Computed values

the full-Heusler Co2TiSn(110) surface (terminated by Co2TiSn over Co2TiSn) was studied in r²SCAN, where its sphere-integrated magnetic moment of the topmost cobalt atoms equals 1.29 μB.
Within PBEsol+DMFT at 600 K with no U on the anions, paramagnetic, ilmenite-type MnSnO3 in R-3 (double counting: following, bands: pbesol, kelvin: 600) is found to have a DMFT gap in the paramagnetic phase of 1.28 eV, a largest persistent on-site moment along one axis in the paramagnetic DMFT solution of 4.81 μB and a largest unscreened (instantaneous) local moment along one axis within DMFT of 4.83 μB.
LaPt3Ga5 in Pnma was studied in r²SCAN, where its La 5d orbital occupancy per atom equals 2.1, its DOS-weighted average of E − EF over occupied La 5d states equals -2.86 eV, its La 4f orbital occupancy per atom equals 0.2, its DOS-weighted average of E − EF over occupied La 4f states equals -2.04 eV, its Pt 5d orbital occupancy per atom equals 8.9 and its DOS-weighted average of E − EF over occupied Pt 5d states equals -3.93 eV.
Within r2SCAN+U shifted to the HSE06 gap, NiTi(PO4)2 in R3 is found to have a direct absorption onset at α = 1 μm⁻¹ of 3.77 eV, a theoretical optical absorption onset relative to Eg of 0.17 eV, a direct absorption onset at α = 10 μm⁻¹ of 4.22 eV, an optical absorption coefficient for vertical transitions at a wavelength of 589 nm of 0.00 per μm and a photovoltaic efficiency limit of a 0.5 μm film from direct optical transitions of 0.5 %.
Ti4ZnPt in Cmmm was studied in r2SCAN+SOC, where its atomic volume equals 15.9 Å^3/atom.
ZnInON in Pmc21 was studied in r2SCAN + spin-orbit coupling, where its spin splitting of the valence band equals 8 meV, its energy separation of the spin-split conduction bands equals 0.00 meV and its linear spin-splitting coefficient of the conduction band equals 0.09 eV Å.
the AlP(110) [F-43m]/Ba2MgWO6(110) [Fm-3m] interface was studied in r2SCAN+rVV10, where its separation work equals 1.05 J m-2, its smallest cross-interface atomic separation equals 1.79 Å and its interfacial dipole energy equals 1.70 eV.
MgScZr2 in P4mm was studied in PET-MAD-S 1.6 (machine-learned potential), where its bulk modulus B equals 57 GPa.
Within HSE06 + spin-orbit coupling, the junction between InP and InAlAs (In fraction 0.4375), (110) orientation, at the in-plane lattice constant of InP is found to have a band offset CBM(second layer) − CBM(first layer) of 0.286 eV, a band offset VBM(first layer) − VBM(second layer) of -0.173 eV, a theoretical band gap of the first layer of 1.384 eV and a theoretical band gap of the second layer of 1.497 eV.
Within HSE06 + spin-orbit coupling, the junction between Si and SiGe (Ge fraction 0.75), (001) orientation, at the in-plane lattice constant of Si0.75Ge0.25 is found to have a band offset CBM(second layer) − CBM(first layer) of 0.428 eV, a band offset VBM(first layer) − VBM(second layer) of -0.661 eV, a theoretical band gap of the first layer of 0.961 eV and a theoretical band gap of the second layer of 0.728 eV.
Sn2P2S6 in R-3 was studied in r2SCAN+rVV10, where its atomic volume equals 24.1 Å^3/atom. When Sn2P2S6 (P21/c) is measured, the volume is 22.66 Å³/atom (diffraction).
Within r²SCAN, Nb6IrAu in Pm-3 is found to have an ε2^inter(0.5 eV) of 130, an ε2^inter(0.75 eV) of 76, an ε2^inter(1 eV) of 67, an ε2^inter(1.25 eV) of 55, an ε2^inter(1.5 eV) of 48 and an ε2^inter(2 eV) of 33.